DFT results

* La-Ni-Ga-Sn compound La₂Ni₄GaSn₃ in P4̄m2, No. 115: r2SCAN spectral reflectance R(λ) at 450 nm 42 %, spectral reflectance R(λ) at 550 nm 43 %, spectral reflectance R(λ) at 633 nm 49 %, spectral reflectance R(λ) at 650 nm 51 %
* barium copper indium sulfide Ba₄CuInS₆ in P2₁/c, No. 14: r2SCAN+rVV10 shear modulus 23.6 GPa, Young's modulus (Y) 59.0 GPa, Poisson ratio 0.25, ρ 4.65 g cm⁻³, incompressibility K 38.5 GPa, A^U 0.29
* iron palladium aluminum boride Fe₂PdAl₂B₂ in Cmmm, No. 65, (001) in-plane biaxial strain of -1.6%: PBEsol+DMFT largest screened d-shell local moment in the paramagnetic phase 0.671 μ_B, instantaneous d-shell moment (maximum over sites) 1.767 μ_B, quasiparticle mass enhancement 2.053
* hafnium oxide HfO₂ in P4₂/nmc, No. 137, (100) in-plane biaxial strain of +2.4%: HISS volume 11.3 Å³/atom [lab value: unstrained HfO2 (P21/c): volume = 11.53 Å³/atom (diffraction)]